Computed values

Compound, Symmetry, System, Functional, Remark, Result, observed
tetragonal ordered Ga0.5Al0.5P, "P-4m2, tetragonal", +1.2% biaxial strain in the (110) plane, r²SCAN, -, conduction-band effective mass 0.35 mₑ, -
tetragonal Cs2HgPdCl6 (cesium mercury palladium chloride), "I4/mmm, tetragonal", -, HSE06, -, net magnetic moment μ 0.00 Bohr magnetons per atom, -
Ti2Co4CdSn, R-3m, "double counting: fixed, kelvin: 600", PBEsol+DMFT at 600 K with a fixed double counting, -, magnetic-ion contribution to the states at the poorer edge of the DMFT gap (0 if there is no gap or a wide band sets it) 0.0 %, -
MgZnO2, R-3m, +1.6% uniaxial strain along [1-100], HSE06@PBE, -, theoretical smallest direct gap 4.751 eV, "MgZnO2 (alloy, P63mc): band gap 4.5 eV (film)"
orthorhombic BaSrZrTiO6, "Pmm2, orthorhombic", 2 + 2 superlattice, r²SCAN, doubtful, harmonic average of the effective mass of holes over crystal directions 1.444 mₑ, -
monoclinic MgSn2F6 (magnesium tin fluoride), "C2/c, monoclinic", -, PBE, -, ρ_calc 3.22 g/cc; ΔE vs. competing phases 15 meV atom⁻¹; cohesive energy 4.31 eV atom⁻¹, -
cubic manganese(IV) selenite, "Pa-3, cubic", -, r²SCAN, -, volume 13.1 Å³/atom, -
SrGa2O4, Pnma, -, r²SCAN, -, volume 11.0 Å³/atom, SrGa2O4 (P21/c): volume 14.42 Å³/atom (diffraction)
TlFe(SO4)2, P-3, -, r²SCAN, -, highest magnetic moment on any atom 3.98 Bohr magnetons; magnetisation μ0M 0.00 T; min(E_non-FM) − EFM -8 meV per magnetic atom, -
"AlSb incorporating 30% GaSb and 10^20.35 beryllium atoms per cm³, grown at 700 °C with anion share 1 under a hydrogen pressure of 10^−3 bar and subsequently heat-treated at 350 °C", -, -, VASP (PBEsol with hybrid band edges), -, log10 of the hole concentration in cm⁻³ 20.28; acceptor ionization energy 0.0242 eV; log10(compensating charge concentration [cm^-3]) 19.39; supersaturation expressed as a chemical potential difference 0.379 eV, -
Heusler Fe2VSi, -, no spin, r²SCAN, -, ρ_calc 7.35 g/cc; cohesive energy 4.93 eV atom⁻¹; electronic density of states at the Fermi level N(EF) 1.83 per eV per atom, -
cubic Sc3Os2Si (scandium osmium silicide), "Fd-3m, cubic", -, r²SCAN, -, volume 17.9 Å³/atom, -
antifluorite dipotassium selenide, -, at 1 GPa, PBEsol, -, bulk modulus 22 GPa, -
tetragonal copper iron tin sulfide, "I-42m, tetragonal", -, a test of r2SCAN's magnetic order (no splitting calculated), -, average altermagnetic spin splitting (HSE06) 0.000 eV, -
vacancy-ordered double perovskite Rb2ZrCl6, Fm-3m, -, PBEsol, doubtful, harmonic average of the effective mass of holes over crystal directions 1.564 mₑ, -
cubic Fe2NiSi (iron nickel silicide), "F-43m, cubic", -, PBEsol, -, volume 10.8 Å³/atom, -